1. wolframite-type NbScO4 (P2/c), at 300 K: r2SCAN median free path (heat carriers) 23 nm, median speed (heat carriers) 3.5 km/s, median lifetime (heat carriers) 5.9 ps
2. TiTa5 (P21/m), (100) surface, 10.7 Å film: HISS work function 3.85 eV
3. ScHfBi (I4/mmm): r2SCAN mean Bader basin volume (Sc) 13.5 Å³, mean Bader basin volume (Hf) 20.8 Å³, mean Bader basin volume (Bi) 37.3 Å³
4. Sb3AsTe6 (P2_1/m): r²SCAN + spin-orbit coupling (remark: The undoped crystal's own electrons and holes change the coefficient by 10 μV/K or more up to 10¹⁹ per cm³ at 300 K, up to 10²⁰ at 600 K and up to 10²⁰ at 900 K, and the second set's often at heavier doping and lower temperature too. Those values, of which some even have their sign reversed, hang on the gap, and on giving electrons and holes the same relaxation time. r2SCAN usually makes a gap too narrow. HSE06 gives these bands a gap of 0.28 eV) undoped Seebeck coefficient (third, 300 K) 35 μV/K, undoped Seebeck coefficient (third, 600 K) 29 μV/K, undoped Seebeck coefficient (third, 900 K) -58 μV/K
5. Cs2SbHCl6 (Cm): r²SCAN+rVV10 electron effective mass 0.87 m_e
6. CuPdSr2 (P2_1/m): r2SCAN states at the Fermi level per eV per atom of its element (Sr 4d) 0.43, states at the Fermi level per eV per atom of its element (Pd 4d) 0.11, states at the Fermi level per eV per atom of its element (Cu 3d) 0.050
7. W5B21 (P6_3/m): vdW-DF2 bulk modulus 258 GPa
8. 4H-SiC (P63mc), Al on Si's site next to a vacancy of C: HSE06 binding energy (positive if they attract) (Al_Si(-1) + v_C(+2) → Al_Si–v_C(+1)) 1.63 eV, binding energy (positive if they attract) (Al_Si(-1) + v_C(+1) → Al_Si–v_C(0)) 1.31 eV, binding energy (positive if they attract) (Al_Si(-1) + v_C(0) → Al_Si–v_C(-1)) 0.64 eV, binding energy (positive if they attract) (Al_Si(-1) + v_C(-1) → Al_Si–v_C(-2)) 0.30 eV
9. MnNaSb (P4/nmm): HSE06 magnetic moment 0.00 μB/atom
10. GaCuAg2Se4 (I-4): r2SCAN shear modulus 8.8 GPa, Young's modulus 25.1 GPa, Poisson ratio 0.43, density 5.80 g/cm³, hydrostatic bulk modulus 61.2 GPa, universal anisotropy index 3.5
11. ZnCrHf2 (P4/mmm): r2SCAN resistivity times mean free path along worst axis 24.1 ×10⁻¹⁶ Ω m², spin polarisation of current -16 %
12. BiRb2Cs4As (P-6m2): r²SCAN+rVV10 electron density of states mass 0.17 m_e, effective density of conduction states at 300 K 1.8e+18 per cm³, distance to the next conduction band 1.66 eV, hole mass 1.8 m_e, hole density of states mass 3.4 m_e, effective density of valence states at 300 K 1.6e+20 per cm³
13. Ga2Au3Pd3 (P-62m): r2SCAN nearest neighbours (Pd–Ga) 2.60 Å, nearest neighbours (Au–Ga) 2.75 Å
14. MgY8S4 (C2/m): r²SCAN+D3(BJ) density of states within about 0.4 eV of the Fermi level 0.713 states/eV per atom
15. MoCaO4 (I4_1/amd): r2SCAN volume 14.9 Å³/atom [observed: MoCaO4 (I41/a): volume 12.98 Å³/atom (diffraction)]
16. Ga3CuY4 (P4/mmm): r2SCAN field gradient Vzz (Y) 0.27 ×10²¹ V/m², field gradient's asymmetry (Y) 0.97, field gradient Vzz (Cu) -0.11 ×10²¹ V/m², field gradient's asymmetry (Cu) 0.00, quadrupole coupling size (Cu) 0.605 MHz, highest NQR line (Cu) 0.302 MHz
17. TcLi6O6 (P-1): HSE06 sizes of the largest moments within atomic spheres (Tc) 0.52 μB
18. NiPrP (P6_3/mmc): r2SCAN plasma frequency 3.01 eV, rms Fermi velocity 3.09 ×10⁵ m/s, resistivity times mean free path 18.1 ×10⁻¹⁶ Ω m², lowest plasma frequency 1.85 eV, highest plasma frequency 3.45 eV, resistivity times mean free path along best axis 14.3 ×10⁻¹⁶ Ω m²
19. chalcopyrite BeSiN2 (I-42d): HSE06 electronic permittivity 4.24, refractive index 2.06, birefringence 0.007, reflectance below the gap 0.120, electronic polarisability 4.13 Å³ per formula unit
20. MnTaP (Pnma), (112)-oriented surface, terminated by MnP2 over Ta: r2SCAN tensile surface stress averaged over directions 1.3 N/m
21. Be17Ca12O29 (F-43m): r2SCAN mean on site force constant (Ca) 152 N/m, mean on site force constant (Be) 286 N/m, mean on site force constant (O) 247 N/m
22. Ir3CaB2 (P6/mmm): r2SCAN wavelength (dip in reflectance) 700 nm, reflectance (dip in reflectance) 37 %
23. GaY2Sb (Cmcm): r²SCAN+rVV10 nearest neighbours (Ga–Ga) 2.68 Å, nearest neighbours (Y–Sb) 2.99 Å
24. B20 CoSi, n-type carriers: HSE06 + spin-orbit coupling highest power factor over relaxation time (300 K) 4.6 ×10¹⁰ W/(m K² s), highest power factor over relaxation time (600 K) 17 ×10¹⁰ W/(m K² s), highest power factor over relaxation time (900 K) 31 ×10¹⁰ W/(m K² s)
25. SnInPd4Y2 (P-3m1): r2SCAN mean Bader charge (Y) 1.78 e, mean Bader charge (Pd) -1.00 e, mean Bader charge (In) 0.29 e, mean Bader charge (Sn) 0.13 e
26. CdGaBO4 (I-4): r2SCAN bulk modulus 142 GPa
27. Cd2Mg2TeSe3 (C2): r²SCAN+rVV10 formation energy -1.00 eV/atom
28. Al5InSbAs5 (Pm): r2SCAN volume 24.8 Å³/atom
29. elpasolite CrKCs2F6: r²SCAN+U and HSE06 strongest infrared line 504 cm-1, strongest infrared line's intensity 1437 km/mol, total infrared intensity 2028 km/mol, highest polar longitudinal frequency 565 cm-1
30. HfS2 (R-3m): vdW-DF2 lowest optical phonon at the zone centre (negative if imaginary) 119.0 cm⁻¹
31. Os3IrAl5Si (P4mm): r2SCAN density 11.38 g/cm³, cohesive energy 6.08 eV/atom, states at Fermi level 0.184 per eV per atom
32. Cu2La2O2TeS (P4mm), sulfur-site vacancy, in the growth that favours it most: r²SCAN with HSE06 band edges (remark: further charges may be stable) formation energy with Fermi level at valence band top (charge 0) 1.81 eV, formation energy with Fermi level at valence band top (charge -1) 3.53 eV, formation energy with Fermi level at valence band top (charge -2) 5.21 eV, formation energy with Fermi level at valence band top (charge -3) 7.55 eV, formation energy with Fermi level at valence band top (charge -4) 10.03 eV